Calculated properties

Y$_{3}$Ge$_{5}$ (Fdd2, no. 43), for T = 600 K | r²SCAN (remark: metallic, and in good metals electrons carry most of the heat; by r2SCAN, their part is 6 W/(m K) at 300 K; the lattice part leaves out scattering by electrons, so may be too high) | κ$_{ph}$ ∥ a 0.96 W m-1 K-1 | LTC along the b-axis 0.80 W m-1 K-1 | c-axis phonon thermal conductivity k$_{ph}$ 0.78 W m-1 K-1
YWN$_{3}$ (P2$_{1}$/m, no. 11), for T = 300 K | r²SCAN | κ$_{ph}$ ∥ a 6.0 W m-1 K-1 | LTC along the b-axis 14 W m-1 K-1 | c-axis phonon thermal conductivity k$_{ph}$ 7.5 W m-1 K-1
Y2Si2O7 (Pnma), at 300 K | r²SCAN | κ$_{ph}$ ∥ a 5.0 W m-1 K-1 | LTC along the b-axis 6.5 W m-1 K-1 | c-axis phonon thermal conductivity k$_{ph}$ 6.0 W m-1 K-1; vs lab value: Y2Si2O7 (C2/m): thermal conductivity 6.3 W/(m K) (polycrystal, 295 K, steady-state thermoreflectance)
6H-ZnS (P63mc), at 300 K | r²SCAN | lattice thermal conductivity 31 W m-1 K-1 | k$_{L}$ (no isotope scattering) 34 W m-1 K-1 | phonon thermal conductivity κ$_{ph}$ in grains of size 100 nm 9.1 W m-1 K-1 | thermal diffusivity α (lattice only) 16 mm²/s | ρc_v 1.91 MJ/(m³ K) | heat-capacity-weighted anharmonic phonon linewidth as a percentage of frequency 1.8; vs lab value: ZnS (cubic, F-43m): thermal conductivity 27 W/(m K) (single crystal, undoped)
Ce$_{3}$AlVS$_{7}$ (P6$_{3}$, no. 173), for T = 300 K | r²SCAN | lattice thermal conductivity 1.9 W m-1 K-1 | k$_{L}$ (no isotope scattering) 1.9 W m-1 K-1 | phonon thermal conductivity κ$_{ph}$ in grains of size 100 nm 1.4 W m-1 K-1 | thermal diffusivity α (lattice only) 1.1 mm²/s | ρc_v 1.68 MJ/(m³ K) | heat-capacity-weighted anharmonic phonon linewidth as a percentage of frequency 1.6
BaMn(PO$_{4}$)$_{2}$ (C2/m, no. 12), for T = 600 K | r2SCAN+U | lattice thermal conductivity 1.8 W m-1 K-1 | k$_{L}$ (no isotope scattering) 1.8 W m-1 K-1 | phonon thermal conductivity κ$_{ph}$ in grains of size 100 nm 1.7 W m-1 K-1 | thermal diffusivity α (lattice only) 0.66 mm²/s | ρc_v 2.75 MJ/(m³ K) | heat-capacity-weighted anharmonic phonon linewidth as a percentage of frequency 5.1
NbS$_{2}$F$_{2}$ (P$\bar{1}$, no. 2), for T = 300 K | r2SCAN+rVV10 | κ$_{ph}$ ∥ a 15 W m-1 K-1 | LTC along the b-axis 22 W m-1 K-1 | c-axis phonon thermal conductivity k$_{ph}$ 5.5 W m-1 K-1
Cu$_{2}$HgSiSe$_{2}$S$_{2}$ (Fmm2, no. 42), for T = 300 K | r²SCAN | lattice thermal conductivity 1.2 W m-1 K-1 | k$_{L}$ (no isotope scattering) 1.2 W m-1 K-1 | phonon thermal conductivity κ$_{ph}$ in grains of size 100 nm 0.86 W m-1 K-1 | thermal diffusivity α (lattice only) 0.66 mm²/s | ρc_v 1.82 MJ/(m³ K) | heat-capacity-weighted anharmonic phonon linewidth as a percentage of frequency 3.9
double perovskite La$_{2}$FeCrO$_{6}$ (P2$_{1}$/c, no. 14), for T = 600 K | r2SCAN+U | lattice thermal conductivity 2.6 W m-1 K-1 | k$_{L}$ (no isotope scattering) 2.6 W m-1 K-1 | phonon thermal conductivity κ$_{ph}$ in grains of size 100 nm 2.0 W m-1 K-1 | thermal diffusivity α (lattice only) 0.79 mm²/s | ρc_v 3.24 MJ/(m³ K) | heat-capacity-weighted anharmonic phonon linewidth as a percentage of frequency 5.4
VSbO$_{4}$ (I4$_{1}$md, no. 109), for T = 300 K | r²SCAN | lattice thermal conductivity 31 W m-1 K-1 | k$_{L}$ (no isotope scattering) 31 W m-1 K-1 | phonon thermal conductivity κ$_{ph}$ in grains of size 100 nm 15 W m-1 K-1 | thermal diffusivity α (lattice only) 11 mm²/s | ρc_v 2.74 MJ/(m³ K) | heat-capacity-weighted anharmonic phonon linewidth as a percentage of frequency 0.72
LaInPO (R$\bar{3}$m, no. 166), for T = 600 K | r²SCAN | κ$_{ph}$ ∥ a 4.7 W m-1 K-1 | LTC along the b-axis 4.7 W m-1 K-1 | c-axis phonon thermal conductivity k$_{ph}$ 3.2 W m-1 K-1
MgS (R3m, no. 160), for T = 600 K | r²SCAN | κ$_{ph}$ ∥ a 15 W m-1 K-1 | LTC along the b-axis 15 W m-1 K-1 | c-axis phonon thermal conductivity k$_{ph}$ 13 W m-1 K-1
FeIn$_{2}$TeSe$_{3}$ (P1, no. 1), for T = 300 K | r2SCAN+rVV10 | lattice thermal conductivity 3.2 W m-1 K-1 | k$_{L}$ (no isotope scattering) 3.2 W m-1 K-1 | phonon thermal conductivity κ$_{ph}$ in grains of size 100 nm 1.9 W m-1 K-1 | thermal diffusivity α (lattice only) 2.3 mm²/s | ρc_v 1.39 MJ/(m³ K) | heat-capacity-weighted anharmonic phonon linewidth as a percentage of frequency 1.2
NaPrO$_{2}$ (I4$_{1}$/amd, no. 141), for T = 600 K | r²SCAN | κ$_{ph}$ ∥ a 2.9 W m-1 K-1 | LTC along the b-axis 2.9 W m-1 K-1 | c-axis phonon thermal conductivity k$_{ph}$ 2.8 W m-1 K-1
NiV$_{2}$O$_{6}$ (C2/m, no. 12), for T = 600 K | r2SCAN+U | κ$_{ph}$ ∥ a 3.0 W m-1 K-1 | LTC along the b-axis 4.1 W m-1 K-1 | c-axis phonon thermal conductivity k$_{ph}$ 2.6 W m-1 K-1
hexagonal AmI$_{3}$, for T = 300 K | r2SCAN+rVV10 | lattice thermal conductivity 0.31 W m-1 K-1 | k$_{L}$ (no isotope scattering) 0.31 W m-1 K-1 | phonon thermal conductivity κ$_{ph}$ in grains of size 100 nm 0.28 W m-1 K-1 | thermal diffusivity α (lattice only) 0.33 mm²/s | ρc_v 0.93 MJ/(m³ K) | heat-capacity-weighted anharmonic phonon linewidth as a percentage of frequency 3.7
Pb2Sb2O7 (Ima2), at 300 K | r²SCAN | lattice thermal conductivity 1.7 W m-1 K-1 | k$_{L}$ (no isotope scattering) 1.7 W m-1 K-1 | phonon thermal conductivity κ$_{ph}$ in grains of size 100 nm 1.4 W m-1 K-1 | thermal diffusivity α (lattice only) 0.71 mm²/s | ρc_v 2.35 MJ/(m³ K) | heat-capacity-weighted anharmonic phonon linewidth as a percentage of frequency 3.2
K$_{2}$MgSn$_{2}$S$_{6}$ (C2/m, no. 12), for T = 600 K | r2SCAN+rVV10 | lattice thermal conductivity 1.2 W m-1 K-1 | k$_{L}$ (no isotope scattering) 1.2 W m-1 K-1 | phonon thermal conductivity κ$_{ph}$ in grains of size 100 nm 1.0 W m-1 K-1 | thermal diffusivity α (lattice only) 0.72 mm²/s | ρc_v 1.65 MJ/(m³ K) | heat-capacity-weighted anharmonic phonon linewidth as a percentage of frequency 5.8
Li$_{4}$Al$_{3}$Ge$_{3}$O$_{12}$Cl (P$\bar{4}$3n, no. 218), for T = 300 K | r²SCAN | lattice thermal conductivity 7.8 W m-1 K-1 | k$_{L}$ (no isotope scattering) 7.9 W m-1 K-1 | phonon thermal conductivity κ$_{ph}$ in grains of size 100 nm 4.0 W m-1 K-1 | thermal diffusivity α (lattice only) 3.7 mm²/s | ρc_v 2.11 MJ/(m³ K) | heat-capacity-weighted anharmonic phonon linewidth as a percentage of frequency 2.1
InGeIrO$_{6}$ (P$\bar{3}$1c, no. 163), for T = 600 K | r²SCAN | lattice thermal conductivity 5.9 W m-1 K-1 | k$_{L}$ (no isotope scattering) 5.9 W m-1 K-1 | phonon thermal conductivity κ$_{ph}$ in grains of size 100 nm 4.3 W m-1 K-1 | thermal diffusivity α (lattice only) 1.7 mm²/s | ρc_v 3.41 MJ/(m³ K) | heat-capacity-weighted anharmonic phonon linewidth as a percentage of frequency 2.7
MnGaSe$_{3}$ (Pnma, no. 62), for T = 600 K | r²SCAN (remark: metallic, and in good metals electrons carry most of the heat; the lattice part leaves out scattering by electrons, so may be too high) | lattice thermal conductivity 1.1 W m-1 K-1 | k$_{L}$ (no isotope scattering) 1.1 W m-1 K-1 | phonon thermal conductivity κ$_{ph}$ in grains of size 100 nm 0.90 W m-1 K-1 | thermal diffusivity α (lattice only) 0.69 mm²/s | ρc_v 1.66 MJ/(m³ K) | heat-capacity-weighted anharmonic phonon linewidth as a percentage of frequency 6.1
Zn$_{2}$AlAsO$_{6}$ (C2/c, no. 15), for T = 300 K | r²SCAN | κ$_{ph}$ ∥ a 9.2 W m-1 K-1 | LTC along the b-axis 11 W m-1 K-1 | c-axis phonon thermal conductivity k$_{ph}$ 13 W m-1 K-1
BaO (P63/mmc), at 300 K | r²SCAN | lattice thermal conductivity 2.5 W m-1 K-1 | k$_{L}$ (no isotope scattering) 2.5 W m-1 K-1 | phonon thermal conductivity κ$_{ph}$ in grains of size 100 nm 2.3 W m-1 K-1 | thermal diffusivity α (lattice only) 1.4 mm²/s | ρc_v 1.85 MJ/(m³ K) | heat-capacity-weighted anharmonic phonon linewidth as a percentage of frequency 7.0; vs lab value: BaO (Fm-3m): thermal conductivity 3 W/(m K) (ceramic, 298 K)
chalcopyrite LiInSe$_{2}$ (I$\bar{4}$2d, no. 122), for T = 300 K | r2SCAN+rVV10 | lattice thermal conductivity 6.7 W m-1 K-1 | k$_{L}$ (no isotope scattering) 6.9 W m-1 K-1 | phonon thermal conductivity κ$_{ph}$ in grains of size 100 nm 3.3 W m-1 K-1 | thermal diffusivity α (lattice only) 4.6 mm²/s | ρc_v 1.48 MJ/(m³ K) | heat-capacity-weighted anharmonic phonon linewidth as a percentage of frequency 1.1; vs lab value: LiInSe2 (Pna21): thermal conductivity 4.9 W/(m K) (295 K)
Sr2TbCu2GaO7 (Ima2), at 600 K | r²SCAN | lattice thermal conductivity 1.9 W m-1 K-1 | k$_{L}$ (no isotope scattering) 1.9 W m-1 K-1 | phonon thermal conductivity κ$_{ph}$ in grains of size 100 nm 1.7 W m-1 K-1 | thermal diffusivity α (lattice only) 0.62 mm²/s | ρc_v 3.03 MJ/(m³ K) | heat-capacity-weighted anharmonic phonon linewidth as a percentage of frequency 6.8
ZnGaSnSb$_{3}$ (Imm2, no. 44), for T = 300 K | r2SCAN+rVV10 | κ$_{ph}$ ∥ a 14 W m-1 K-1 | LTC along the b-axis 14 W m-1 K-1 | c-axis phonon thermal conductivity k$_{ph}$ 8.9 W m-1 K-1
Ca$_{2}$TeO$_{5}$ (C2/c, no. 15), for T = 600 K | r²SCAN | lattice thermal conductivity 2.7 W m-1 K-1 | k$_{L}$ (no isotope scattering) 2.7 W m-1 K-1 | phonon thermal conductivity κ$_{ph}$ in grains of size 100 nm 2.4 W m-1 K-1 | thermal diffusivity α (lattice only) 0.94 mm²/s | ρc_v 2.89 MJ/(m³ K) | heat-capacity-weighted anharmonic phonon linewidth as a percentage of frequency 5.3
Ba$_{7}$Pt(BO$_{3}$)$_{6}$ (R$\bar{3}$, no. 148), for T = 300 K | r²SCAN | κ$_{ph}$ ∥ a 1.4 W m-1 K-1 | LTC along the b-axis 1.4 W m-1 K-1 | c-axis phonon thermal conductivity k$_{ph}$ 1.6 W m-1 K-1
beta-TeI, for T = 300 K | r2SCAN+rVV10 | lattice thermal conductivity 0.95 W m-1 K-1 | k$_{L}$ (no isotope scattering) 0.95 W m-1 K-1 | phonon thermal conductivity κ$_{ph}$ in grains of size 100 nm 0.83 W m-1 K-1 | thermal diffusivity α (lattice only) 0.90 mm²/s | ρc_v 1.05 MJ/(m³ K) | heat-capacity-weighted anharmonic phonon linewidth as a percentage of frequency 3.1
Sr$_{2}$GaSiP (P2$_{1}$/m, no. 11), for T = 300 K | r2SCAN+rVV10 | lattice thermal conductivity 3.1 W m-1 K-1 | k$_{L}$ (no isotope scattering) 3.1 W m-1 K-1 | phonon thermal conductivity κ$_{ph}$ in grains of size 100 nm 2.1 W m-1 K-1 | thermal diffusivity α (lattice only) 2.2 mm²/s | ρc_v 1.40 MJ/(m³ K) | heat-capacity-weighted anharmonic phonon linewidth as a percentage of frequency 1.4
Sr$_{3}$MnTi$_{2}$O$_{9}$ (P$\bar{3}$m1, no. 164), for T = 600 K | r2SCAN+U | lattice thermal conductivity 4.2 W m-1 K-1 | k$_{L}$ (no isotope scattering) 4.2 W m-1 K-1 | phonon thermal conductivity κ$_{ph}$ in grains of size 100 nm 3.9 W m-1 K-1 | thermal diffusivity α (lattice only) 1.3 mm²/s | ρc_v 3.34 MJ/(m³ K) | heat-capacity-weighted anharmonic phonon linewidth as a percentage of frequency 6.6
B$_{2}$AsP (P$\bar{4}$m2, no. 115), for T = 300 K | r²SCAN | lattice thermal conductivity 400 W m-1 K-1 | k$_{L}$ (no isotope scattering) 430 W m-1 K-1 | phonon thermal conductivity κ$_{ph}$ in grains of size 100 nm 70 W m-1 K-1 | thermal diffusivity α (lattice only) 190 mm²/s | ρc_v 2.08 MJ/(m³ K) | heat-capacity-weighted anharmonic phonon linewidth as a percentage of frequency 0.11